{"compound": "Na6MgS4", "space_group": "P63mc", "system": "Al on Mg's site", "method": "r2SCAN with HSE06 band edges", "trap level E_t − E_v (0/+1) [eV]": 3.49, "trap depth E_c − E_t (0/+1) [eV]": 0.07}
{"compound": "Ru-Pt-Zn-Al compound RuPtZnAl", "space_group": "No. 216", "system": "(110) surface plane, 4.2 Å thick", "method": "PBEsol+DMFT", "theoretical band gap [eV]": 0.00}
{"compound": "α-Bi2Se3", "system": "Sn on the Bi site (Sn_Bi), defect formation energy minimized over growth conditions", "method": "r2SCAN+rVV10 with HSE06 band edges", "remark": "further charges may be stable", "formation energy (charge +1, Fermi level at VBM) [eV]": -0.17, "formation energy (charge 0, Fermi level at VBM) [eV]": 0.36, "formation energy (charge -1, Fermi level at VBM) [eV]": 0.86}
{"compound": "Fe-Ni-Zn compound FeNi2Zn", "space_group": "No. 65", "method": "r2SCAN meta-GGA", "unscreened Drude plasma energy [eV]": 6.06, "lowest of the three principal unscreened plasma energies [eV]": 5.73, "lowest plasmon frequency [eV]": 12.11, "solar absorptance α_s (opaque) [%]": 36, "luminous transmittance of a 10 nm thick film [%]": 20, "width of the hyperbolic frequency range [eV]": 0.00}
{"compound": "LiNbO3-type TaLiO3", "system": "Ga on the Ta site (Ga_Ta), x_Ga = 25%", "method": "r2SCAN meta-GGA", "total magnetic moment per cell [Bohr magnetons]": 2, "largest local magnetic moment (spin contribution) [Bohr magnetons]": 0.612}
{"compound": "Nb-Fe-Au compound NbFe4Au", "space_group": "No. 216", "method": "MACE-MPA-0 (machine-learned potential)", "ΔH_f [eV per atom]": -0.07}
{"compound": "Hf-Ru-Ga compound HfRu4Ga3", "space_group": "No. 47", "method": "r2SCAN meta-GGA", "ΔH_f [eV per atom]": -0.49}
{"compound": "calcium tin telluride (Ca5SnTe6)", "space_group": "No. 12", "method": "r2SCAN+rVV10", "remark": "without LO-TO splitting", "highest-frequency Γ mode without LO–TO splitting [cm-1]": 211}
{"compound": "lithium niobium oxide (LiNbO3)", "space_group": "No. 160", "method": "r2SCAN meta-GGA", "principal component of the electric field gradient at the lithium site [×10²¹ V/m²]": 0.089, "Li quadrupolar asymmetry parameter η_Q": 0.00, "Li quadrupolar coupling constant C_Q (absolute value) [MHz]": 0.086, "highest ν_NQR(Li) [MHz]": 0.043, "principal component of the electric field gradient at the niobium site [×10²¹ V/m²]": 4.21, "Nb quadrupolar asymmetry parameter η_Q": 0.00, "measured": "LiNbO3 (R3c): quadrupole coupling = 0.0552 MHz (for Li, for ⁷Li)"}
{"compound": "Fe-Pd-Pt compound FePd5Pt6", "space_group": "No. 65", "method": "r2SCAN meta-GGA", "plasma energy [eV]": 5.55, "Fermi velocity v_F (rms) [×10⁵ m/s]": 4.32, "ρ_0 × λ [×10⁻¹⁶ Ω m²]": 8.40, "lowest free-carrier plasma energy [eV]": 5.07, "ħω_p (max) [eV]": 5.94, "best-axis ρλ [×10⁻¹⁶ Ω m²]": 7.35}
{"compound": "hafnium tantalum oxide (Hf3TaO)", "space_group": "No. 221", "method": "r2SCAN meta-GGA", "a [angstrom]": 4.436, "density [g/cm^3]": 13.94, "average distance from each atom to its closest neighbor [angstrom]": 2.402, "distance from hafnium to the closest atom in its first coordination shell [angstrom]": 2.218, "distance from Hf to its farthest first-shell neighbor [angstrom]": 2.218}
{"compound": "Zr-Au-Zn compound Zr3AuZn2", "space_group": "No. 123", "method": "r2SCAN meta-GGA", "principal component of the electric field gradient at the zinc site [×10²¹ V/m²]": 0.26, "Zn quadrupolar asymmetry parameter η_Q": 0.00, "Zn quadrupolar coupling constant C_Q (absolute value) [MHz]": 0.763, "highest ν_NQR(Zn) [MHz]": 0.229}
{"compound": "plutonium tungsten boride (PuWB3)", "space_group": "No. 11", "method": "r2SCAN meta-GGA", "orbital-resolved DOS at E_F for Pu 6d (eV⁻¹ per Pu atom)": 0.25, "orbital-resolved DOS at E_F for Pu 5f (eV⁻¹ per Pu atom)": 0.89, "orbital-resolved DOS at E_F for W 5d (eV⁻¹ per W atom)": 0.48, "orbital-resolved DOS at E_F for B 2p (eV⁻¹ per B atom)": 0.10}
{"compound": "K2CsAt3", "space_group": "No. 164", "method": "r2SCAN+rVV10", "in-plane (ab) electron effective mass [m₀]": 0.29, "electron effective mass along the c axis [m₀]": 0.28}
{"compound": "MgV4O4(PO4)4", "space_group": "P-1", "method": "r2SCAN+U", "CBM effective mass [m₀]": 5.30}
{"compound": "Ti-Pd-Cd compound Ti3Pd12Cd", "space_group": "No. 123", "method": "BEEF-vdW", "theoretical band gap [eV]": 0.00}